[r²SCAN] orthorhombic Ba₄O₁₀Ti₃ in Fmm2: optical dielectric constant = 4.97, frequency of the softest optical mode at the Brillouin-zone center = 64 cm^-1, wavenumber of the highest vibrational mode at the Brillouin zone center with TO–LO splitting = 679 cm^-1
[GGA-PBEsol] trigonal MgO in P3m1: lowest ω_opt(Γ) (< 0 if imaginary) = 93.80 cm^-1
[SCAN+rVV10] AuAg5Te8 in I-4, neutral C interstitial, 28-atom cell, from the pure elements (remark: doubtful: it includes the strain energy of another functional's geometry): E_f = 3.75 eV
[r²SCAN] cubic BeGePt in F4̄3m: E_f = -0.35 eV per atom
[r²SCAN] Pd12Cu3Sn in P4/mmm: mean Pd Bader volume = 15.4 Å^3, mean Cu Bader volume = 11.3 Å^3, mean Sn Bader volume = 14.9 Å^3
[vdW-DF3-opt2] IrSn2 in Fm-3m: atomic volume = 21.8 Å3/atom; vs measured: volume = 21.22 Å³/atom (diffraction)
[r2SCAN+rVV10 with HSE06 band edges] cubic Y₂O₃(110) deposited on rhombohedral RbIO₃(112̄0), coincidence cell 2: VBM of Y₂O₃ relative to RbIO₃ = -0.353 eV, CBM of Y₂O₃ relative to RbIO₃ = 1.74 eV
[PBE0] monoclinic HfO₂ in P2₁/c, Sn substitutional on Hf next to a Sr substitutional on Hf (remark: the host may rearrange around Sn_Hf–Sr_Hf(0)): metastable charge-state transition level (0/−1) referenced to the VBM = 1.70 eV
[r²SCAN] tetragonal Eu₂O₈SV in I4̄m2: ρ_calc = 5.09 g/cc
[r²SCAN] hexagonal Cu₃Pt₂Tb in P6/mmm (remark: 4f levels left out): calculated energy gap = 0.00 eV
[r²SCAN] rhombohedral BaInPdZn in R3m: electric field gradient V_zz at Ba = -12.8 ×10²¹ V/m², Ba-site field-gradient asymmetry parameter = 0.00, size of the Ba NMR quadrupolar coupling C_Q = 73.1 MHz, highest pure quadrupole resonance frequency of barium = 36.6 MHz, electric field gradient V_zz at Pd = 10.0 ×10²¹ V/m², Pd-site field-gradient asymmetry parameter = 0.00
[r²SCAN] orthorhombic AgCl₄NaZn in Imma: electric field gradient V_zz at Na = 0.45 ×10²¹ V/m², Na-site field-gradient asymmetry parameter = 0.09, size of the Na NMR quadrupolar coupling C_Q = 1.13 MHz, highest pure quadrupole resonance frequency of sodium = 0.564 MHz, electric field gradient V_zz at Ag = 4.01 ×10²¹ V/m², Ag-site field-gradient asymmetry parameter = 0.22
[r2SCAN+U] monoclinic GeNi₃O₁₆V₄ in P2/m (remark: the magnetic order is undecided): largest local moment = 1.69 μB, μ_0M = 0.00 T, energy of the lowest non-ferromagnetic order relative to the ferromagnetic state = -1 meV per magnetic atom
[r2SCAN+U] triclinic Ca₂Fe₂HO₁₅Si₅ in P1̄: 3d-projected electron count per Fe site in the occupied bands = 5.9, iron 3d band centre (filled states only, valence band top at zero) = -5.32 eV, 1s-projected electron count per H site in the occupied bands = 0.3, hydrogen 1s band centre (filled states only, valence band top at zero) = -8.94 eV, 3p-projected electron count per Si site in the occupied bands = 0.9, silicon 3p band centre (filled states only, valence band top at zero) = -6.62 eV
[r²SCAN] rhombohedral HfRu₄Zr₃ in R3̄m: atomic volume = 17.2 Å3/atom
[HSE06 + SOC] C40 MoSi₂, hole carriers: Seebeck coefficient at 600 K and a carrier concentration of 1e+18 cm⁻³ = 430 μV/K, Seebeck coefficient at 600 K and a carrier concentration of 1e+19 cm⁻³ = 392 μV/K, Seebeck coefficient at 600 K and a carrier concentration of 1e+20 cm⁻³ = 206 μV/K, Seebeck coefficient at 600 K and a carrier concentration of 1e+21 cm⁻³ = 76 μV/K
[HSE06] CoFeO(PO4) in Pnma: size of the largest magnetic moment inside any iron atomic sphere = 3.94 μB, size of the largest magnetic moment inside any cobalt atomic sphere = 2.62 μB
[HSE06] monoclinic HgMg₂SeTe₄Zn₂ in Cm, +2% (010) biaxial strain, out-of-plane dimension fixed: calculated energy gap = 1.00 eV
[r²SCAN] tetragonal AlBN₂ in P4̄m2, uniaxial strain ∥ [100]: -3%: lattice constant c = 8.276 Å, ρ_calc = 3.481 g/cc, nearest-neighbor distance averaged over all atoms = 1.693 Å, shortest B–X distance (X in the first shell) = 1.612 Å, distance from B to its farthest first-shell neighbor = 1.651 Å, mean lateral strain ε_lat = 0.432 %
[TPSS] Cs2TaSBr5 in I4mm (remark: doubtful): hole eff. mass (directional harmonic avg.) = 1.768 m_0
[r²SCAN] orthorhombic CuPd₂Sn in Pmma: interband ε_2 at 3 eV = 9.1, interband ε_2 at 5 eV = 7.3
[r2SCAN+rVV10 with HSE06 band edges] rhombohedral ZnPtF₆(011̄2) deposited on orthorhombic MgTi₂O₅(110): VBM of ZnPtF₆ relative to MgTi₂O₅ = -0.11 eV, CBM of ZnPtF₆ relative to MgTi₂O₅ = -0.29 eV
[r2SCAN+rVV10] C3H6BiI2NS2 in C2/c: energy above the ground-state hull = 146 meV per atom, cohesive energy per atom = 3.77 eV per atom, ρ_calc = 3.63 g/cc, formation energy per atom including spin-orbit coupling = -0.175 eV per atom
[r²SCAN] hexagonal In₂PtY₆ in P6̄2m: 5p-projected electron count per In site in the occupied bands = 2.6, In 5p-band center vs. E_F (occupied states) = -1.52 eV